Ba2CoIr3As4 [C222] by PBEsol+DMFT => γ 26.34 mJ/(mol K²)
B2 iron monoaluminide (FeAl) by PBEsol+DMFT => γ 11.208 mJ/(mol K²)
PtRu5Al6 [Cmmm] by PBEsol+DMFT => γ 18.26 mJ/(mol K²)
CaTi2O4 [Cmcm], biaxial ε_∥ = -0.5%, (001) plane by PBEsol+DMFT => γ 10.465 mJ/(mol K²)
hexagonal Fe3Sn, ε_[1-100] = +1%, uniaxial by PBEsol+DMFT => γ 193.04 mJ/(mol K²)
ZrCrAlC [P-6m2], (11-20) surface, 4.6 Å film by PBEsol+DMFT => γ 4.416 mJ/(mol K²)
CrMoAs4 [P-3m1], 2 + 2 superlattice by PBEsol+DMFT => γ 3.324 mJ/(mol K²)
NiAu2In3 [P3m1] by PBEsol+DMFT => γ 5.910 mJ/(mol K²)
NiPtSi2 [Pmc21] by PBEsol+DMFT => γ 2.220 mJ/(mol K²)
TaNiP [Pnma], (0 1 0)-oriented surface, film thickness 3.6 Å by PBEsol+DMFT => γ 2.991 mJ/(mol K²)
V3Al [P4/mmm], biaxial ε_∥ = -2.4%, (100) plane by PBEsol+DMFT => γ 9.096 mJ/(mol K²)
CoAgInBi [Pmn21], ε_[100] = -2.25%, uniaxial by PBEsol+DMFT => γ 9.512 mJ/(mol K²)
Ru6Ge2Si [P-62m] by PBEsol+DMFT => γ 32.355 mJ/(mol K²)
Mg3La2Co2 [C2/m], (100) surface, 5.0 Å film by PBEsol+DMFT => γ 15.673 mJ/(mol K²)
Ba2MoO4 [I4/mmm], (0 0 1)-oriented surface, film thickness 20.2 Å by PBEsol+DMFT => γ 16.744 mJ/(mol K²)
Y6MoSb2 [P-62m], (10-10)-oriented surface, film thickness 7.0 Å by PBEsol+DMFT => γ 10.062 mJ/(mol K²)
Mo2Sb3 [R-3c] by PBEsol+DMFT => γ 15.435 mJ/(mol K²)
YTiB4 [Immm] by PBEsol+DMFT => γ 3.942 mJ/(mol K²)
V2TeSe3 [P-3m1] by PBEsol+DMFT => γ 26.550 mJ/(mol K²)
Sc2ZrTiCo4 [P4/mmm] by PBEsol+DMFT => γ 31.976 mJ/(mol K²)
B11 TiAu, ε_[001] = -0.8%, uniaxial by PBEsol+DMFT => γ 2.932 mJ/(mol K²)
V3Mo [Fm-3m] by PBEsol+DMFT => γ 17.060 mJ/(mol K²)
PdSn4 [Ccce], biaxial ε_∥ = +1%, (001) plane by PBEsol+DMFT => γ 4.150 mJ/(mol K²) [observed: PdSn4 (Aea2): Sommerfeld coefficient = 7 mJ/(mol K²) (at low temperatures, by relaxation calorimetry, on a single crystal)]
BaSrCaRuO6 [F-43m] by PBEsol+DMFT (remark: not the ground state) => γ 53.96 mJ/(mol K²)